Simulation summary

According to TM, trigonal C₂Ti₃ [P-3m1, trigonal] has a V/N of 12 Å3/atom.
According to optB88-vdW, tetragonal SbTiY [P4/nmm, tetragonal] has a V/N of 23 Å3/atom.
According to r2SCAN meta-GGA, MgAl2B28 [Cm] has a V/N of 8 Å3/atom.
According to r2SCAN meta-GGA, tetragonal ordered Mg₀.₄Zn₀.₆O [I4/mmm, tetragonal] ((001) in-plane biaxial strain of +1%) has a V/N of 10 Å3/atom.
According to HSE06+D3, tetragonal NdTe₄Tl [P4/nbm, tetragonal] has a V/N of 32 Å3/atom.
According to r2SCAN meta-GGA, rhombohedral CHf₂N [R-3m, rhombohedral] has a V/N of 12 Å3/atom.
According to r²SCAN+rVV10, triclinic HfPS₆Sb [P-1, triclinic] has a V/N of 24 Å3/atom.
At the r²SCAN+SOC level, MnP-type PW (ε_[100] = -2%, uniaxial) shows a V/N of 14 Å3/atom. Experiment gives unstrained PW (Pnma) a volume of 14.39 Å³/atom (diffraction).
At the r²SCAN+rVV10 level, Pu4PCl5 [C2/m] shows a V/N of 26 Å3/atom.
According to r²SCAN+rVV10, cubic O₈Sr₇Y [Fm-3m, cubic] has a V/N of 16 Å3/atom.
According to r2SCAN meta-GGA, tetragonal CaLaSi₄ [I-4m2, tetragonal] has a V/N of 21 Å3/atom.
At the r2SCAN meta-GGA level, tetragonal AlPdSr [P4/nmm, tetragonal] shows a V/N of 24 Å3/atom.
According to HSE06+D3, rhombohedral COS [R3m, rhombohedral] (2 GPa) has a V/N of 18 Å3/atom.
At the HISS level, hcp Zn (hcp (A3) input geometry) shows a V/N of 15 Å3/atom. In the lab, it shows a volume of 15.21 Å³/atom (diffraction).
According to r²SCAN+rVV10, rhombohedral Br₃PbTl [R3c, rhombohedral] has a V/N of 37 Å3/atom.
According to r2SCAN meta-GGA, cubic Al₁₂Mo [Im-3, cubic] has a V/N of 16 Å3/atom.
At the r2SCAN meta-GGA level, orthorhombic As₄Li₄Sr₃ [Immm, orthorhombic] shows a V/N of 22 Å3/atom.
At the r²SCAN+rVV10 level, trigonal Pa₂Se₆Sr [P-31m, trigonal] shows a V/N of 32 Å3/atom.
At the r²SCAN+rVV10 level, monoclinic C₁₂H₁₁N₃O₄ [P2₁, monoclinic] shows a V/N of 9 Å3/atom.
At the r2SCAN meta-GGA level, B4 MgSe ((0001) in-plane biaxial strain of +2%) shows a V/N of 27 Å3/atom.
According to HSE06 hybrid DFT, tetragonal Cr₈Hf₂NbTa [P-4m2, tetragonal] (superlattice, 1/1 stacking) has a V/N of 14 Å3/atom.
At the optB86b-vdW level, cubic Ga₁₂Y [Fm-3m, cubic] shows a V/N of 23 Å3/atom.
According to r²SCAN+rVV10, monoclinic C₇H₃Br₂N [C2/m, monoclinic] has a V/N of 14 Å3/atom.
At the DFT (PBEsol) level, monoclinic Al₃AsGaN₃ [Cm, monoclinic] (2 GPa) shows a V/N of 13 Å3/atom.